Simulation summary

We ran PET-OMat-S (machine-learned potential) on hexagonal AsAuSr (space group P63/mmc) (biaxial ε∥ = -1.5%, (10-10) plane) and found that its lowest optical phonon frequency at Γ (imaginary shown as negative) is 48.57 1/cm.

We ran r²SCAN on EuIrAl2 (space group Cmcm) and found that its largest site-resolved magnetic moment is 6.73 Bohr magnetons, its net magnetization is 0.00 T, its Fermi-level spin polarization magnitude is 0.0 % and its E(lowest non-FM order) − E(FM) is -17 meV per magnetic atom.

When rock-salt InP (space group Fm-3m) is calculated with GGA-PBEsol, the calculated density is 5.952 g/cc, the average nearest-neighbor distance is 2.730 Å, the lattice parameter a is 5.459 Å and the mean distance d_avg of the 6 nearest atoms from the P site is 2.730 Å. Experimentally, InP (cubic -43m, F-43m) has a density of 4787 kg/m³, or 4.787 g/cm³.

We ran r2SCAN+rVV10, against HSE06's band edges on a H_i center in tetragonal AgSe2Sm (space group P-421m) (remark: 4f levels left out) and found that its energy separation between the deepest defect level and the nearest band edge is 0.69 eV, its donor level below the CBM is 0.69 eV and its acceptor level of interstitial hydrogen above the valence-band maximum is 1.08 eV.

When cubic ClCs (space group F-43m) is calculated with GGA-PBE, the ΔE relative to the CsCl-type structure is 37.62 meV per atom.

When triclinic F5K2Mn (space group P-1) (bands: r2scan) is calculated with constrained RPA (on r2SCAN's bands without spin), the cRPA Hubbard U for the frontier d bands is 7.0 eV, the constrained-RPA Hund's rule coupling in the frontier d manifold is 0.53 eV, the correlation strength U/W of the frontier d bands from constrained RPA is 3.30 and the ion-to-ion electron-transfer cost over the orbitals' spread due to hopping is 28.38.

When L12 Pt3Sn (space group Pm-3m) (-1% biaxial strain in the (001) plane) is calculated with r2SCAN+SOC, the mean atomic volume is 16.2 Å³/atom. In experiments on unstrained Pt3Sn (Pm-3m), the volume is 16.00 Å³/atom (diffraction).

We ran r2SCAN+rVV10 on rhombohedral F3SnTl (space group R-3) and found that its total magnetic moment per atom is 0.00 μB/atom.